At the PBEsol level, rock-salt LaS (+2% (001) biaxial strain, out-of-plane dimension fixed) shows a phonon-limited resistivity at 300 K of 16.2 μΩ cm. In the lab, unstrained LaS (Fm-3m) shows a resistivity of 25 μΩ cm (295 K).

At the r2SCAN+rVV10 with independent particles and HSE06's gap level, Cu3 La3 Sb4 in I-43d (gap: HSE06, wavelength: 589, thickness: 500) shows an electronic permittivity by independent particles of 20.64.